Calculated properties

| Crystal | Space group | System | Theory | Remark | Result | experiment |
|---|---|---|---|---|---|---|
| rhombohedral Bi | R-3m | at 1 GPa | PET-OMAD-S (machine-learned potential) | without LO-TO splitting | highest-frequency Γ mode without LO–TO splitting 88 cm^-1 | Bi (rhombohedral (A7), R-3m) at ambient pressure: highest zone-centre phonon = 98 cm⁻¹ (Raman) |
| Li8GdCu | P4mm | - | DFT-r2SCAN | - | E_form 0.0 eV per atom | - |